At the r2SCAN level, Ca2Ni6P5 in Pmmn, No. 59 shows a shear modulus of 42 GPa and a Young's modulus of 112 GPa.

According to a hybrid's calculation of manganese's light (HSE06 ΔSCF on r2SCAN+U's structure, scaled to measurement), Mg2ZnWN4 in Pmn21 has an energy of Mn²⁺'s emission of 2.03 eV.

At the r2SCAN level, Ta3Os in P4/mmm shows a lattice constant a of 3.208 Å, a lattice constant c of 6.586 Å, a density of 17.96 g/cm³, a mean distance to the nearest neighbour of 2.790 Å and a mean distance from Os to its 8 nearest neighbours of 2.777 Å.

According to r2SCAN, NaCu3TiSe4 in P-43m, No. 215 has a nearest neighbours (Ti–Se) of 2.37 Å, a nearest neighbours (Cu–Se) of 2.49 Å and a nearest neighbours (Na–Se) of 2.70 Å.

According to r2SCAN, Ag3PSe4 in Pmn21, No. 31 (remark: signs depend on the cell's orientation) has an ions' part of the Pockels coefficient (r33) of 2.88 pm/V, an ions' part of the Pockels coefficient (r23) of -1.72 pm/V, an ions' part of the Pockels coefficient (r13) of -1.42 pm/V, an ions' part of the Pockels coefficient (r51) of -1.04 pm/V and an ions' part of the Pockels coefficient (r42) of -0.26 pm/V.

At the r2SCAN+U level, LiMnP2O7 in C2, No. 5 shows a Neel temperature of 18 K, a mean field temperature of 25 K, a Curie Weiss temperature of 14 K, a magnon bandwidth of 5.9 meV, a fastest magnon speed of 1.1 km/s and a slowest magnon speed of 0.31 km/s.

At the r2SCAN level, the (101) surface of SrMgO2 in Pnma, No. 62 (terminated by Mg over O) shows a surface energy of 1.04 J/m2.

According to SevenNet-0 (machine-learned potential), BaSrCu3O5 in Amm2 has a volume of 14.6 Å³/atom.

At the r2SCAN level, YPt2GeSi in P4/nmm shows an interband ε2 (0.5 eV) of 55, an interband ε2 (0.75 eV) of 35, an interband ε2 (1 eV) of 29, an interband ε2 (1.25 eV) of 22, an interband ε2 (1.5 eV) of 18 and an interband ε2 (2 eV) of 13.

According to r2SCAN shifted to the HSE06 gap, Sr2ScSbO6 in C2/m, No. 12 has a refractive index at 589 nm (along b) of 1.92, a refractive index at 589 nm (perpendicular to the bc plane) of 1.92 and a refractive index at 589 nm (along c) of 1.94.

At the r2SCAN level, CaTi2SnO6 in Pmc21, No. 26 (temperature: 300) shows a lattice thermal conductivity in its best direction at 300 K by the Boltzmann equation in r2SCAN of 3.16 W/(m K), a mean lattice thermal conductivity with one isotope of each element at 300 K by the Boltzmann equation in r2SCAN of 2.67 W/(m K), a share of the heat-carrying phonons' scattering that is by four-phonon collisions at 300 K by the Boltzmann equation in r2SCAN of 12.7 %, a free path beyond which half of the heat is carried at 300 K by the Boltzmann equation in r2SCAN of 10.9 nm, a lattice thermal conductivity along a at 300 K by the Boltzmann equation in r2SCAN of 3.16 W/(m K) and a lattice thermal conductivity along b at 300 K by the Boltzmann equation in r2SCAN of 2.42 W/(m K).

According to r2SCANh, BaHfAlP3 in Cmcm, No. 63 has a formation energy of -1.19 eV/atom.

According to WC, LiCuAl2Se4 in I-42m (remark: doubtful) has a hole mass (harmonic mean over directions) of 0.574 m_e.

At the r2SCAN+rVV10 level, Rb5AuAs2 in P63/mmc shows an energy above hull of 0.0 meV/atom, a cohesive energy of 2.28 eV/atom, a density of 4.29 g/cm³ and a formation energy with spin-orbit coupling of -0.518 eV/atom.

According to r2SCAN+rVV10, tetragonal copper indium diselenide (110) covered by tetragonal silver indium sulfide (110), fit 2 (remark: not checked against measurements) has a valence offset (film less substrate) of -0.75 eV and a conduction offset (film less substrate) of 0.03 eV.

At the HSE06 level, Ta8CuRuRh2 in I4/mmm, No. 139 shows a density of states within about 0.4 eV of the Fermi level of 0.603 states/eV per atom.

At the PBEsol level, ordered Sc0.5Al0.5N in R3m, No. 160 (under 4 GPa) (remark: doubtful) shows a hole mass (harmonic mean over directions) of 2.248 m_e.

According to r2SCAN, CaGd2B10O19 in C2, No. 5 has an electrons per atom (filled shells, O 2p) of 4.9 and a band centre from the valence band top (filled shells, O 2p) of -3.09 eV.

According to PET-OMat-S (machine-learned potential), VTi2SiC4 in P3m1 (on the lattice of WTi2SiC4) has a lowest optical phonon at the zone centre (negative if imaginary) of 91.24 cm⁻¹.

According to r2SCAN+U, KFeF4 (potassium tetrafluoroferrate(III)) in Cmcm, No. 63 has a largest atomic moment of 4.03 μB, a magnetisation of 0.00 T and a lead of parallel spins over the best other order of -96 meV per magnetic atom.

According to r2SCAN+rVV10, La6PTe5 in C2/m has a resistivity times mean free path along worst axis of 31.8 ×10⁻¹⁶ Ω m².

According to PBEsol, Nb6TlIn in Pm-3, No. 200 (superlattice with 1/1 periodicity) has a density of states within about 0.4 eV of the Fermi level of 1.317 states/eV per atom.

At the r2SCAN+rVV10 shifted to the HSE06 gap level, Na3Nd2AcTe6 in C2/m, No. 12 shows a refractive index at long wavelengths of 2.58, an electronic permittivity of 6.67, a refractive index at 589 nm of 2.92, a birefringence at long wavelengths of 0.136, a birefringence at 589 nm of 0.226 and an onset of direct absorption at 1 per μm of 2.73 eV.

At the r2SCAN+U+rVV10 level, Bi3Mn4O12(NO3) (bismuth manganese oxynitrate) in P312, No. 149 shows a largest spin moment within a sphere of 2.55 μB and a best other order less best altermagnet of -2.4 meV per magnetic atom. Experimentally, Bi3Mn4O12(NO3) (phase not stated) has an ordered moment of 1.8 μB (for Mn, 3 K, field-induced antiferromagnetic order at 10 T; no long-range order in zero field, neutron powder diffraction).

At the r2SCAN shifted to the HSE06 gap level, Na2LiGaP2 in Cmce, No. 64 shows a refractive index at long wavelengths of 2.70, an electronic permittivity of 7.28, a refractive index at 589 nm of 3.04, a birefringence at long wavelengths of 0.155, a birefringence at 589 nm of 0.266 and an onset of direct absorption at 1 per μm of 2.27 eV.

According to r2SCAN, CaCu3Ga2 in Cmcm, No. 63 has a field gradient Vzz (Ca) of 1.51 ×10²¹ V/m², a field gradient's asymmetry (Ca) of 0.25, a quadrupole coupling size (Ca) of 1.49 MHz, a highest NQR line (Ca) of 0.317 MHz, a field gradient Vzz (Ga) of -3.71 ×10²¹ V/m² and a field gradient's asymmetry (Ga) of 0.23.

According to r2SCAN, TlCu2NbS4 in Ama2, No. 40 has an energy above hull of 0.0 meV/atom, a cohesive energy of 4.27 eV/atom, a density of 4.90 g/cm³ and a formation energy with spin-orbit coupling of -0.731 eV/atom.

According to HSE06, Cu16MnGa15Se24S8 in P1, No. 1 has a calculated band gap of 0.00 eV.

According to r2SCAN+rVV10, C12H10Cl2HgN4O2 in P2/c has an elastic constant (C44) of 11.3 GPa, an elastic constant (C55) of 13.4 GPa, an elastic constant (C66) of 6.1 GPa, an elastic constant (C15) of 12.2 GPa, an elastic constant (C25) of -3.3 GPa and an elastic constant (C35) of 5.3 GPa.

At the r2SCAN level, Sr2CuTiSe5 in Cmc21, No. 36 shows an electrons per atom (filled shells, Cu 3d) of 9.6, a band centre from the Fermi level (filled shells, Cu 3d) of -2.53 eV, an electrons per atom (filled shells, Ti 3d) of 2.6, a band centre from the Fermi level (filled shells, Ti 3d) of -2.61 eV, an electrons per atom (filled shells, Se 4p) of 4.9 and a band centre from the Fermi level (filled shells, Se 4p) of -2.38 eV.

At the HSE06 level, the (110) surface of ordered Ga0.25Al0.75N in P-43m, No. 215 (terminated by Al2N2 over GaAlN2, from the bulk band edges) shows a surface ionization energy of 6.79 eV.

According to r2SCAN, Nb5Mo4Pd in P4/mmm, No. 123 has a volume of 16.7 Å³/atom.